Calculated properties

When ferroelectric NaNO₂ is calculated with r²SCAN, the lattice constant b is 5.384 Å, the lattice constant c is 5.497 Å, the density is 2.240 g/cm³, the mean distance to the nearest neighbour is 1.556 Å and the longest distance from Na to its first shell of neighbours is 2.549 Å. In experiments on NaNO2 (Imm2), a = 3.502, b = 5.379, c = 5.521 Å (30 K, diffraction, on the paper's own axes) and the density is 2.168 g/cm³ (given as specific gravity).